First-principles data

1. Al₂N₄ScY (space group C2/m, #12): LMBJ harmonic mean of the directional hole effective masses 0.549 mₑ
2. HoRuSi (space group Pnma, #62), (001)-oriented surface, top layer Ho, then Si: r²SCAN Ho surface-atom displacement along the outward normal, referenced to the slab center -0.05 Å
3. NiTiZn₂ (space group F-43m, #216): r²SCAN mean net atomic charge of Ti from Bader analysis 1.31 e, mean net atomic charge of Ni from Bader analysis -0.88 e, mean net atomic charge of Zn from Bader analysis -0.21 e
4. Hf₂Ni₃Rh₃ (space group Pmmm, #47): r²SCAN V/N 13.9 Å3/atom
5. Cl₁₂ReTe₂ (space group P-1, #2): r²SCAN+rVV10 K/μ 2.25, longitudinal wave speed cL 2.57 km/s, transverse speed of sound 1.36 km/s, average sound speed v_avg 1.52 km/s, Debye characteristic temperature 151 K, glass limit of κ_lat 0.33 W/(m·K)
6. LaNaO₈Se₂ (space group P-1, #2): r²SCAN conduction-band effective mass at 20° from [110] 0.59 mₑ, me* (3° from [001]) 0.68 mₑ, conduction-band effective mass at 12° from [1−10] 0.69 mₑ
7. CdCl2-type NiO₂: r²SCAN+U+rVV10 calculated E_gap 1.69 eV
8. CmCuZnP₂ (space group P3m1, #156): r²SCAN per-atom curium 6d orbital population (occupied states) 2.3, per-atom curium 5f orbital population (occupied states) 7.1, centre of gravity of the filled curium 5f states with respect to the Fermi energy -3.87 eV, Cu 3d PDOS per atom integrated over occupied states 9.7, band center ε_3d − EF of occupied Cu states -3.43 eV, Zn 3d PDOS per atom integrated over occupied states 10
9. Cu3AgZn2Si2Te8 (space group C2), +0.5% biaxial strain in the (010) plane: r²SCAN median optical transition energy 3.705 eV, energy difference ΔE with respect to the unstrained lattice 0.273 meV/atom, mean in-plane stress (negative in compression) 0.346 GPa
10. Bi₂O₂S₃Sr₂ (space group C2/m, #12), at a temperature of 300 K: r²SCAN phonon frequency below which 50% of the heat is carried 48 cm^-1, phonon frequency below which 90% of the heat is carried 216 cm^-1
11. RuSn₂Y₅ (space group Pnma, #62): r²SCAN Y 4d PDOS per atom integrated over occupied states 2.0, band center ε_4d − EF of occupied Y states -1.80 eV, Ru 4d PDOS per atom integrated over occupied states 7.6, band center ε_4d − EF of occupied Ru states -2.05 eV, Sn 5s PDOS per atom integrated over occupied states 1.3, band center ε_5s − EF of occupied Sn states -7.47 eV
12. La₄Mg₃Y (space group P4/mmm, #123): r²SCAN La 5d contribution to N(EF) in states per eV per La atom 1.05, La 4f contribution to N(EF) in states per eV per La atom 0.097, Y 4d contribution to N(EF) in states per eV per Y atom 0.77
13. GaO₁₂Rb₂Te₃ (space group R-3m, #166): HSE06 calculated E_gap 0.09 eV
14. Cu₅InPd₆ (space group Cmmm, #65): r²SCAN interband ε2 averaged over 800–2500 nm 30
15. CaGeSiO5 (space group C2/c), N on O's site, site 8f at 0.19 0.43 0.91: r²SCAN with HSE06 band edges (remark: further charges may be stable) photoluminescence linewidth at 300 K for recombination of a conduction-band electron with the defect in charge state 0 0.81 eV
16. InMnS₅Sn₂ (space group P2₁, #4): r²SCAN+rVV10 mean atoms-in-molecules (AIM) basin volume for Mn 11.6 Å3, mean atoms-in-molecules (AIM) basin volume for In 15.1 Å3, mean atoms-in-molecules (AIM) basin volume for Sn 23.5 Å3, mean atoms-in-molecules (AIM) basin volume for S 28.4 Å3
17. AuPdSn₄ (space group P4/mmm, #123), 119Sn Mössbauer resonance: r²SCAN Sn isomer shift relative to CaSnO₃ or SnO₂ 2.43 mm/s, quadrupolar splitting for Sn 0.44 mm/s, Sn-site Vzz -4.69 ×10²¹ V/m², electric field gradient asymmetry η at the tin nucleus 0.92
18. BiFO₄S (space group C2/m, #12): r²SCAN shear modulus 16.8 GPa, elastic modulus (E) 46.5 GPa, ν 0.39, mass density 5.24 g/cm3, bulk modulus 66.1 GPa, elastic anisotropy (universal index) 22
19. AuPdPtTi (space group I-4m2, #119): HSE06 calculated E_gap 0.00 eV
20. Cu₄La₃Zn₂ (space group C2/m, #12): r²SCAN La 5d contribution to N(EF) in states per eV per La atom 1.12, La 4f contribution to N(EF) in states per eV per La atom 0.13, Cu 3d contribution to N(EF) in states per eV per Cu atom 0.068, Zn 3d contribution to N(EF) in states per eV per Zn atom 0.008
21. Sr8RhSi2O14 (space group C2): r²SCAN compression modulus 96 GPa
22. Ba₂CoGe₂O₇ (space group C2/c, #15), double counting: following, bands: pbesol, kelvin: 300: PBEsol+DMFT at 300 K magnetic-ion contribution to the states at the poorer edge of the DMFT gap (0 if there is no gap or a wide band sets it) 2 %
23. Hf₃Se₁₀Ta₂ (space group C2/m, #12): optB88-vdW (remark: doubtful: it includes the strain energy of another functional's geometry) ΔHf -1.18 eV atom⁻¹
24. AlPd₉Sn₂ (space group P4/mmm, #123): r²SCAN Al-site Vzz -0.07 ×10²¹ V/m², electric field gradient asymmetry η at the aluminum nucleus 0.00, magnitude of the Al quadrupole coupling constant 0.245 MHz, highest Al NQR frequency 0.073 MHz, Sn-site Vzz 0.78 ×10²¹ V/m², electric field gradient asymmetry η at the tin nucleus 0.00
25. FeZr₄ (space group I4/m, #87): r²SCAN Zr 4d PDOS per atom integrated over occupied states 3.1, band center ε_4d − EF of occupied Zr states -1.58 eV, Fe 3d PDOS per atom integrated over occupied states 6.9, band center ε_3d − EF of occupied Fe states -1.78 eV
26. TiSiO4 (space group I-4): rSCAN ΔHf -3.12 eV atom⁻¹
27. CoNi₂NpO₈ (space group Cmmm, #65): r²SCAN+U nickel site moment 1.51 μ_B, cobalt site moment 0.49 μ_B, neptunium site moment 0.21 μ_B
28. Ge₄Hf₃Ni₄ (space group Immm, #71): r²SCAN (ρλ)_max (worst transport axis) 57.1 ×10⁻¹⁶ Ω m²
29. InS (space group Pnnm, #58), +0.5% (001) biaxial strain: r²SCAN softest optical mode frequency at q = 0 (negative if unstable) 41.97 cm^-1, one-third of the trace of the high-frequency dielectric tensor 7.796, long-wavelength index of refraction (isotropic average) 2.792
30. AsBi₄Ga₄In (space group R3m, #160), lattice parameters set to InGa₄AsSb₄ values: HSE06 calculated E_gap 0.00 eV
31. ZnIn2TeSe3 (space group P1), Te on Se's site, site 1a at 0.65 0.62 0.75, in the growth that favours it most: r²SCAN+rVV10 with HSE06 band edges formation energy with the Fermi level at midgap 0.05 eV
32. Ba₃O₈V₂ (space group R-3m, #166): revPBE+D3 V/N 16.0 Å3/atom; vs experimental value: volume 15.79 Å³/atom (diffraction)